{"formula": "ZnCu4S4Te", "sg": "I-4", "xc": "mBEEF", "formation enthalpy [eV atom⁻¹]": -0.28}
{"formula": "monoclinic TaMoS4", "sg": "Cm", "xc": "r2SCAN+rVV10", "formation enthalpy [eV atom⁻¹]": -1.09}
{"formula": "cubic Mn4Ni4BiSb3", "sg": "P-43m", "xc": "hybrid DFT (HSE06)", "formation enthalpy [eV atom⁻¹]": -0.39}
{"formula": "cubic Ca2BiTaO6", "sg": "Fm-3m", "xc": "DFT (r2SCAN)", "formation enthalpy [eV atom⁻¹]": -2.51}
{"formula": "Mg0.75Zn0.25GeO3", "sg": "R-3", "case": "randomly substituted solid solution", "xc": "DFT (r2SCAN)", "formation enthalpy [eV atom⁻¹]": -2.20}
{"formula": "tetragonal ordered W0.5Mo0.5Si2", "sg": "P4/nmm", "xc": "DFT (PBEsol)", "formation enthalpy [eV atom⁻¹]": -0.53}
{"formula": "Ca2AlTaO6", "sg": "P21/c", "xc": "r2SCANh", "formation enthalpy [eV atom⁻¹]": -3.38}
{"formula": "monoclinic Cs2Tm2HfS6", "sg": "C2/m", "xc": "r2SCAN+rVV10", "formation enthalpy [eV atom⁻¹]": -2.11}
{"formula": "hexagonal Sc4Nb5C4N5", "sg": "P63mc", "xc": "DFT (r2SCAN)", "formation enthalpy [eV atom⁻¹]": -1.39}
{"formula": "monoclinic Ag4Si2TeSe5", "sg": "Cm", "xc": "DFT (r2SCAN)", "formation enthalpy [eV atom⁻¹]": -0.27}
{"formula": "CuNiCoFeO4", "sg": "P21/c", "xc": "r2SCAN+U", "formation enthalpy [eV atom⁻¹]": -1.24}
{"formula": "monoclinic SrAsH", "sg": "P21/m", "xc": "DFT (r2SCAN)", "formation enthalpy [eV atom⁻¹]": -0.88}
{"formula": "hexagonal TaZr2", "sg": "P6/mmm", "xc": "r2SCAN+D3(BJ)-ATM", "formation enthalpy [eV atom⁻¹]": 0.15}
{"formula": "cubic lanthanum gallate", "xc": "DFT (PBEsol)", "formation enthalpy [eV atom⁻¹]": -2.76}
{"formula": "trigonal K3Ag2PbF9", "sg": "P-3m1", "xc": "DFT (r2SCAN)", "formation enthalpy [eV atom⁻¹]": -2.23}
{"formula": "Cr3Si-type V3Au", "xc": "WC", "remark": "doubtful: it includes the strain energy of another functional's geometry", "formation enthalpy [eV atom⁻¹]": -0.07}
{"formula": "Ta3Mo", "sg": "Pmma", "xc": "DFT (r2SCAN)", "formation enthalpy [eV atom⁻¹]": -0.11}
{"formula": "hexagonal NbS2 (niobium disulfide)", "sg": "P63/mmc", "case": "initially P63/mmc", "expt.": "NbS2 (phase not stated): formation enthalpy -1.23 eV/atom (298.15 K)", "xc": "HSE06+D3(BJ)", "formation enthalpy [eV atom⁻¹]": -1.26}
{"formula": "C36 ThMg2", "sg": "P63/mmc", "expt.": "ThMg2 (phase not stated): formation enthalpy -7.5 kcal/mol (298 K)", "xc": "DFT (r2SCAN)", "formation enthalpy [eV atom⁻¹]": 0.00}
{"formula": "Cu3VS2Te2", "sg": "Cmm2", "xc": "r2SCAN+SOC", "remark": "doubtful: it includes the strain energy of another functional's geometry", "formation enthalpy [eV atom⁻¹]": -0.51}
{"formula": "triclinic C14H28Eu2N4O24", "sg": "P-1", "xc": "r2SCAN+rVV10", "formation enthalpy [eV atom⁻¹]": -1.00}
{"formula": "cubic Laves phase GdRh2", "expt.": "formation enthalpy -196 kJ/mol (by direct synthesis calorimetry)", "xc": "DFT (r2SCAN)", "formation enthalpy [eV atom⁻¹]": -0.74}
{"formula": "tetragonal Sr3CoO5", "sg": "I4/mcm", "xc": "r2SCAN+U", "formation enthalpy [eV atom⁻¹]": -2.43}
{"formula": "hexagonal LaAg2Sn", "sg": "P63/mmc", "xc": "hybrid DFT (HSE06)", "remark": "doubtful: it includes the strain energy of another functional's geometry", "formation enthalpy [eV atom⁻¹]": -0.46}